First-principles data

Formula & Symmetry & System & Method & Calculated band gap [eV] & measured \\
\hline
ZrPtGe & F-43m & +1% biaxial strain in the (111) plane & SCAN & 1.34 & - \\
rock-salt CaSe & - & - & LDA & 1.70 & band gap 3.85 eV \\
CuAu & Pm3̄m, #221 & on the lattice of CuZn & PBE & 0.00 & - \\
InAlSb₂ & P4̄m2, #115 & - & PBE & 0.54 & - \\
Ga3P2N & I-4m2 & - & r2SCAN+D3(BJ) & 0.67 & - \\
Cs₉Mo₆Re₅O₄₀ & P1, #1 & no spin & r2SCAN & 3.84 & - \\
Cs₂LiLaF₆ & Fm3̄m, #225 & - & r2SCAN0 & 10.52 & - \\
LiGaH4 & I41/a & - & HSE06 & 4.75 & - \\
zinc-blende BeS & - & -1.5% uniaxial strain along [111] & GW (G₀W₀@PBE) & 4.28 & unstrained BeS (F-43m): band gap 5.5 eV \\
Tl₃TaS₄ & P4̄3m, #215 & - & HSE06 with spin-orbit coupling & 3.72 & Tl3TaS4 (I-43m): optical gap 2.6 eV (optical transmittance edge) \\
Cs₂AgF₅ & P4/mmm, #123 & - & r2SCAN & 0.00 & - \\
K₂TiTeO₆ & P4mm, #99 & - & HSE06 & 2.61 & - \\
KCaSb & P4/nmm, #129 & - & HSE06 & 2.17 & - \\
Ba4Ru3O10 & Cmce & - & HSE06 & 1.59 & - \\
LiAlSi₄O₁₀ & P2, #3 & - & an optimally tuned hybrid & 9.78 & - \\
TaV3H4 & C2/m & - & PBEsol & 0.00 & - \\
CaC₂-I & - & -3% uniaxial strain along [110] & PW91 & 1.25 & - \\
In₂AlN₃ & I4̄m2, #119 & - & PBEsol & 0.48 & - \\
rock-salt LiCl & Fm3̄m, #225 & - & GW (G₀W₀@PBE) & 9.24 & band gap 9.4 eV (rock salt, mostly low-temperature values) \\
KHgSnF₆ & P1̄, #2 & - & HSE06 & 3.98 & - \\
monoclinic Ba₂BiTaO₆ & - & - & r2SCAN & 2.84 & Ba2BiTaO6 (R-3): band gap 3.2 eV (film, 40 nm, optical absorption) \\
PbO & P4/nmm, #129 & - & HSE06@PBE & 2.04 & band gap 1.9 eV (tetragonal alpha-PbO, optical measurement) \\
Be2BrF3 & P21 & - & HSE06 & 7.05 & - \\
RbO3Cl & R3m & - & B3LYP & 7.31 & - \\